Computed values

We ran DFT (r2SCAN) on SrPt3As (space group I4mm) and found that its E_f is -0.76 eV/atom.
We ran r²SCAN+U on sodium nickel fluoride (space group Pnma) and found that its Vzz(Na) is -0.63 ×10²¹ V/m², its asymmetry parameter of the electric field gradient at Na is 0.47, its absolute value of eQV_zz/h at the sodium nucleus is 1.59 MHz, its maximum sodium nuclear quadrupole resonance (NQR) frequency is 0.826 MHz, its Vzz(Ni) is -0.097 ×10²¹ V/m² and its asymmetry parameter of the electric field gradient at Ni is 0.73.
We ran hybrid DFT (HSE06) on a B vacancy defect (v(B)) in β-boron oxide (space group Cmc21) and found that its (+2/+1) level relative to the valence band maximum is 0.54 eV, its (+2/+1) level's depth below the conduction band minimum is 10.10 eV, its (+1/0) level relative to the valence band maximum is 1.50 eV, its donor ionization energy (+1/0) is 9.14 eV, its (0/−2) level relative to the valence band maximum is 2.36 eV and its (0/−2) level's depth below the conduction band minimum is 8.27 eV.
We ran DFT (r2SCAN) on Co15Mn2Y2 (space group R-3m) and found that its atomic volume is 12.9 A^3/atom.
When PaIn2NaBr8 (space group P2/m) is calculated with r²SCAN+rVV10 shifted to the HSE06 gap, the refractive index at 589 nm for light polarized at 32° to a is 2.20, the refractive index at 589 nm for light polarized along b is 2.24 and the refractive index n for 589 nm light polarised at 33° to the c axis is 2.67.
When LaRh5 (space group Imma) is calculated with DFT (r2SCAN), the distance between nearest rhodium atoms is 2.60 angstrom and the shortest La–Rh distance is 2.97 angstrom.
We ran DFT (r2SCAN) on Cd2Sn2AsSb3 (space group C2) (+3% uniaxial strain along [100], other dimensions held) and found that its minimum optical phonon frequency ω_min at the Γ point (imaginary modes negative) is 39.45 cm⁻¹.
We ran DFT (r2SCAN) on W8Cr3Fe3N16 (space group R-3m) and found that its largest local moment is 3.50 μB, its saturation magnetization is 0.38 T, its magnitude of the spin polarization at the Fermi level is 50 % and its energy of the lowest non-ferromagnetic order relative to the ferromagnetic state is -33 meV per magnetic atom.
When Cd3GeN (space group Pm-3m) (lattice parameters set to Mg3GeN values) is calculated with DFT (r2SCAN), the electronic density of states near the Fermi level (within about 0.2 eV) is 0.368 states/eV per atom.
When spinel Cr2CuTe4 is calculated with r²SCAN+rVV10, the bulk modulus B0 is 65 GPa.
When YbB12 (space group Fm-3m) is calculated with DFT (r2SCAN), the inverse volume compressibility is 215 GPa. As measured, it has a bulk modulus of 201.5 GPa (single crystal, 0 K, ultrasonic pulse-echo).
We ran r²SCAN+U on TiMgBaF7 (space group P21/c) and found that its elastic stiffness C44 is 31.1 GPa, its elastic stiffness C55 is 27.8 GPa, its elastic stiffness C66 is 36.0 GPa, its elastic stiffness C15 is 5.0 GPa, its elastic stiffness C25 is -7.5 GPa and its elastic stiffness C35 is 3.8 GPa.
When Nb2Ba7O12 (space group P2/c) is calculated with DFT (r2SCAN), the E_f is -3.04 eV/atom.
When Al5Pd4La2 (space group Fmmm) is calculated with DFT (r2SCAN), the interband imaginary permittivity ε″ at 0.5 eV is 62, the interband imaginary permittivity ε″ at 0.75 eV is 55, the interband imaginary permittivity ε″ at 1 eV is 35, the interband imaginary permittivity ε″ at 1.25 eV is 22, the interband imaginary permittivity ε″ at 1.5 eV is 16 and the interband imaginary permittivity ε″ at 2 eV is 16.
When Fm-3m CaF2(111) covered by Im-3m Ta(100), lattice match 2 is calculated with r²SCAN+rVV10 (remark: this method failed a lab check: work of separation), the interface separation energy is 0.881 J m-2.
When MnMg3O4 (space group I4/mmm) is calculated with hybrid DFT (HSE06), the largest absolute integrated magnetization in any Mn atomic sphere is 4.17 μB.
We ran r²SCAN+rVV10 on P-4m2 InGaP2(001) [zincblende (100)] covered by I-42d CdSnP2(100), lattice match 4 and found that its shortest interatomic distance across the interface is 2.32 angstrom.
When ordered Pd2Sb0.5P0.5 (space group Cmc21) is calculated with DFT (r2SCAN), the average Bader charge of Pd is -0.13 e, the average Bader charge of Sb is 0.46 e and the average Bader charge of P is 0.04 e.
We ran DFT (r2SCAN) on AlHfTi6 (space group P-6m2) (remark: without LO-TO splitting) and found that its highest-frequency Γ mode without LO–TO splitting is 284 cm⁻¹.
We ran DFT (r2SCAN) on a (10-110)-oriented surface of InScS2 (space group R-3m) (outermost layer S, subsurface ScIn, from the bulk band edges) and found that its valence band maximum below the vacuum level is 4.46 eV.
When Y7GdO12 (space group I212121) is calculated with DFT (r2SCAN), the specific heat at constant volume at 298 K is 0.416 J/g·K.
We ran DFT (r2SCAN) on IrRhLa2B2N2 (space group P-4m2) and found that its La 5d PDOS per atom integrated over occupied states is 1.6, its La 5d-band center vs. EF (occupied states) is -3.40 eV, its La 4f PDOS per atom integrated over occupied states is 0.2, its La 4f-band center vs. EF (occupied states) is -2.69 eV, its Rh 4d PDOS per atom integrated over occupied states is 8.2 and its Rh 4d-band center vs. EF (occupied states) is -2.93 eV.
We ran DFT (r2SCAN) on AuPd2Mg3Y3 (space group P-62m) and found that its free-carrier plasma energy without interband screening is 3.61 eV, its unscreened plasma energy (minimum over polarisation directions) is 2.70 eV, its energy of the lowest plasmon mode is 11.15 eV, its localized surface plasmon resonance quality factor −ε1/ε2 at 633 nm is 0.52, its solar-weighted absorptance of an optically thick sample is 35 % and its light transmittance τv of a 10 nm layer is 31 %.
We ran r²SCAN+rVV10 on C18H20N6O10 (space group C2) and found that its electron effective mass is 4.80 mₑ.